First-principles data

1. Li1 Mg3 O11 P3 (Pnma): r2SCAN elastic tensor component C$_{11}$ 152 GPa, elastic tensor component C$_{12}$ 66.8 GPa, elastic tensor component C$_{13}$ 55.0 GPa, elastic tensor component C$_{22}$ 224 GPa, elastic tensor component C$_{23}$ 51.5 GPa, elastic tensor component C$_{33}$ 133 GPa
2. As4 Hf1 Pd4 Ti1 Zr1 (Pm): HSE06 bandgap calculated with spin–orbit coupling (SOC) 0.00 eV
3. Na1 Rb1 Te2 Zn1 (C2/c): PBEsol volume per atom 34.7 Å³ per atom
4. Bi2 In6 Sn1 (C2/m): r2SCAN+rVV10 mean In Bader volume 26.4 Å3, mean Sn Bader volume 29.8 Å3, mean Bi Bader volume 33.1 Å3
5. monolayer SnS$_2$ in contact with Ti(10$\bar{1}$0): r2SCAN+rVV10 (remark: the sheet didn't stay whole) work of adhesion W$_{adh}$ for rigid separation 10.349 J m-2, height of the monolayer above the substrate surface 0.809 Å, work function Φ of the contact 3.847 eV, vacuum level change (sheet-covered minus bare surface) 1.196 eV
6. Ba2Mn3Sb2O2 (I4/mmm), (101) surface, ending in half a plane of MnO over Sb: r2SCAN vacuum work function 3.21 eV
7. Pt6 Rh1 Ru1 (C2/m): r2SCAN elastic tensor component C$_{11}$ 370 GPa, elastic tensor component C$_{12}$ 207 GPa, elastic tensor component C$_{13}$ 184 GPa, elastic tensor component C$_{22}$ 361 GPa, elastic tensor component C$_{23}$ 217 GPa, elastic tensor component C$_{33}$ 384 GPa
8. Pt1 Ti3 (Pm$\bar{3}$n), (111) biaxial strain, ε = +2%: r2SCAN volume per atom 16.1 Å³ per atom [expt.: unstrained Pt1 Ti3 (Pm-3n): volume 15.91 Å³/atom (diffraction)]
9. C (Fd-3m), vacancy of C next to interstitial H: HSE06 total magnetic moment in charge state +1 0 μ_B, total magnetic moment in charge state 0 1 μ_B, total magnetic moment in charge state -1 2 μ_B, total magnetic moment in charge state -2 1 μ_B
10. O5 Si1 Zn2 (110) (Imm2), outermost layer half a layer of O, subsurface ZnO, from the bulk band edges: r2SCAN valence band maximum below the vacuum level 7.07 eV
11. BaLu2O4 (Fd-3m): HSE06 ε$_∞$ 3.53, refraction index 1.88, birefringence δ 0.000, below-gap reflectance 0.093, electronic polarizability 12.8 Å³ per formula unit
12. MgS (magnesium sulfide) (Pmmn): r2SCAN hole effective mass along [100] 0.86 m0, c-axis hole effective mass 6.0 m0, hole effective mass along b 13 m0
13. Ni1 Sr4 Zn3 (Pmm2): r2SCAN volume per atom 29.9 Å³ per atom
14. GaAlIn3BAs6 (Cm): PBEsol calculated band gap 0.00 eV
15. Zn2In2Sn (P2/m): r2SCAN DOS at the Fermi level 0.38 per eV per atom
16. Al5 As1 P1 Sb3 (010) (Imm2), film thickness 8.4 Å: SOGGA calculated smallest direct gap 0.768 eV
17. Ce1 H1 Rh1 Si1 (P4/nmm): r2SCAN d$_{NN}$(Rh–Si) 2.39 Å, d$_{NN}$(Ce–H) 2.41 Å
18. Au6 Rb4 S5 (P$\bar{6}$2c): r2SCAN+rVV10 B/G ratio 2.66, longitudinal wave speed c$_L$ 2.26 km/s, sound velocity v$_T$ (shear mode) 1.13 km/s, Debye sound velocity v$_D$ 1.27 km/s, θ$_D$ 125 K, minimum lattice thermal conductivity κ$_{min}$ 0.27 W/m·K
19. N3 O1 Sc2 Ta1 (Immm): HISS calculated band gap 1.52 eV
20. Li1 Se8 Sn4 (F$\bar{4}$3m): r2SCAN total magnetic moment per atom 0.00 Bohr magnetons per atom
21. Pd3 Pt1 S4 (P4$_2$/m): r2SCAN with spin–orbit coupling (remark: The undoped crystal's own electrons and holes change the coefficient by 10 μV/K or more up to 10¹⁹ per cm³ at 300 K, up to 10²⁰ at 600 K and up to 10²⁰ at 900 K, and the second set's often at heavier doping and lower temperature too. Those values, of which some even have their sign reversed, hang on the gap, and on giving electrons and holes the same relaxation time. r2SCAN usually makes a gap too narrow. HSE06 gives these bands a gap of 0.76 eV) undoped Seebeck coefficient at 300 K in the density-of-states scattering model -168 μV/K, undoped Seebeck coefficient at 600 K in the density-of-states scattering model -128 μV/K, undoped Seebeck coefficient at 900 K in the density-of-states scattering model -101 μV/K
22. C$_{16}$H$_{13}$BrFN$_3$O$_2$S (P$\bar{1}$): r2SCAN+rVV10 shifted to the HSE06 gap calculated absorption onset energy minus bandgap 0.05 eV, direct optical absorption onset E$_{onset}$ at 10 μm⁻¹ 3.01 eV, direct-transition absorption coefficient α(589 nm) 0.00 per μm, theoretical maximum power conversion efficiency of a 0.5 μm thick solar cell from direct absorption 4.6 %
23. La4 N5 Y1 (I4): r2SCAN formation energy relative to the convex hull 31 meV atom⁻¹, cohesive energy per atom 5.96 eV/atom, mass density 6.60 g/cm3
24. Gd1 Ge2 Rh1 Ru1 (I$\bar{4}$m2): r2SCAN calculated band gap 0.00 eV
25. UAsTe (P4/nmm): r2SCAN+rVV10 volume per atom 25.8 Å³ per atom [expt.: volume 25.36 Å³/atom (diffraction)]
26. ScPtZn (Cmcm), Sc 2p core level, reference: scandium, in space group 194: r2SCAN BE relative to E$_F$ 398.84 eV, core-level shift 0.54 eV, initial-state core-level shift 0.24 eV, screening correction to the initial-state core-level shift 0.29 eV
27. Ga1 K5 O4 (Pmmn): r2SCAN n-type DOS effective mass 0.46 m0, N$_c$ at 300 K 7.7e+18 cm^-3, energy separation between the two lowest conduction bands 1.52 eV, effective mass of a hole (m*$_h$) 11 m0, DOS effective mass m*$_{DOS}$ (holes) 12 m0, valence-band effective DOS at 300 K 1e+21 cm^-3
28. tetragonal yttrium oxyfluoride (P4/nmm), temperature: 300 K: r2SCAN frequency at which the normalised accumulated lattice thermal conductivity reaches 50% 116 cm-1, frequency at which the normalised accumulated lattice thermal conductivity reaches 90% 443 cm-1
29. Mg1 Sc2 Zr1 (R3m): r2SCAN absorptive part of the interband relative permittivity at 0.5 eV 96, absorptive part of the interband relative permittivity at 0.75 eV 56, absorptive part of the interband relative permittivity at 1 eV 54, absorptive part of the interband relative permittivity at 1.25 eV 37, absorptive part of the interband relative permittivity at 1.5 eV 28, absorptive part of the interband relative permittivity at 2 eV 14
30. Ge1 Sc2 Te4 (R3m): rVV10 lowest Γ-point phonon frequency excluding acoustic modes (imaginary reported as negative) 27.52 cm-1
31. Y4Bi3O6F9 (Pc): r2SCAN ΔH$_f$ -3.32 eV/atom
32. P2TeO7 (P-1), at 300 K: r2SCAN+rVV10 lattice thermal conductivity along the a axis 2.4 W/m·K, lattice thermal conductivity along [010] 2.6 W/m·K, lattice thermal conductivity along the c axis 1.8 W/m·K